First-principles data

| compound | symmetry | system | theory | remark | result | measured |
|---|---|---|---|---|---|---|
| rhombohedral Sr3Bi2Se6 | R-3m, No. 166 | - | HSE06 hybrid DFT | - | theoretical least direct gap 1.24 eV; theoretical band gap with spin-orbit coupling 0.60 eV; theoretical least direct gap with spin-orbit coupling 0.60 eV | - |
| amorphous Al-Si-O-N (cation ratio Al:Si = 65:35, N/(N+O) = 0.12) | - | - | r2SCAN meta-GGA | a learned potential made the glass | formation energy -2.776 eV/atom | - |
| hexagonal CaCuP | P63/mmc, No. 194 | S_P defect | HSE06 hybrid DFT | further charges may be stable | transition level above valence band (+1/0) 0.38 eV; transition level below conduction band (+1/0) 0.04 eV | - |
| triclinic NiS2F2 | P-1, No. 2 | - | r2SCAN+rVV10 | has imaginary modes | most imaginary phonon frequency -190 cm-1 | - |
| Y2HfCo | Pnma | - | r2SCAN meta-GGA | - | states at Fermi level with spin-orbit coupling 1.04 per eV per atom; cohesive energy with spin-orbit coupling 4.71 eV/atom | - |
| monoclinic BaSrPuN3 | C2/c, No. 15 | - | r2SCAN meta-GGA | - | field gradient Vzz (Ba) 9.39 ×10²¹ V/m²; field gradient's asymmetry (Ba) 0.43; quadrupole coupling size (Ba) 53.6 MHz; highest NQR line (Ba) 27.6 MHz; field gradient Vzz (Sr) 8.53 ×10²¹ V/m²; field gradient's asymmetry (Sr) 0.05 | - |
| monoclinic Cs2H2Te | C2/c, No. 15 | +2% biaxial strain in (010), no Poisson relaxation | DFT-LDA | - | theoretical band gap 2.46 eV | - |
| HfPt8 | I4/mmm | (100) surface, 12.6 Å film | HSE06 hybrid DFT | doubtful: it includes the strain energy of another functional's geometry | surface energy 2.26 J/m² | - |
| tetragonal In2GaP2As | I4mm, No. 107 | - | MACE-MPA-0 (machine-learned potential) | - | lowest optical phonon at the zone centre (negative if imaginary) -87.86 cm⁻¹ | - |
| Aurivillius-phase SrBi2Ta2O9 | Cmc21, No. 36 | Va_Ta^{×} defect, μ_Ta at the Ta-rich limit | r2SCAN meta-GGA | - | unrelaxed formation energy 20.06 eV | - |
| rhombohedral Mg4PdHg2 | R-3m, No. 166 | - | BEEF-vdW | - | lowest optical phonon at the zone centre (negative if imaginary) 41.72 cm⁻¹ | - |
| amorphous HfSiO (atomic ratio Hf:Si:O = 16.7:16.7:66.7) | - | S_O defect | HSE06 hybrid DFT | this method missed its lab check; a learned potential made the glass; only 2 of 6 sites gave a value | standard deviation over sites of the vertical level above valence band (charge +1 to +2) 0.09 eV | - |
| tetragonal Zn5Se4S | I-4, No. 82 | - | HSE06 hybrid DFT | - | theoretical least direct gap 2.50 eV; theoretical band gap with spin-orbit coupling 2.37 eV; density 4.99 g/cm³; energy above competing phases 5 meV/atom | ZnS0.2Se0.8 (P63mc): band gap 2.84 eV (nanostructure, UV-vis absorption edge) |
| monoclinic Y6CO2N3 | C2/m, No. 12 | - | r2SCAN meta-GGA | - | elastic constant (C46) 4.3 GPa | - |
| monoclinic CdZn2S3 | Cc, No. 9 | S_Cd defect | r2SCAN with HSE06 band edges | - | transition level above valence band (+2/+1) 0.10 eV; transition level below conduction band (+2/+1) 2.72 eV; transition level above valence band (+1/0) 0.79 eV; transition level below conduction band (+1/0) 2.03 eV; transition level above valence band (0/-1) 1.84 eV; transition level below conduction band (0/-1) 0.97 eV | - |
| Ca3Lu4O9 | R3 | - | r2SCAN meta-GGA | signs depend on the cell's orientation | Pockels coefficient (r11) 1.86 pm/V; Pockels coefficient (r33) -1.17 pm/V; Pockels coefficient (r51) -0.48 pm/V; Pockels coefficient (r22) 0.15 pm/V; Pockels coefficient (r13) -0.12 pm/V; Pockels coefficient (r41) 0.04 pm/V | - |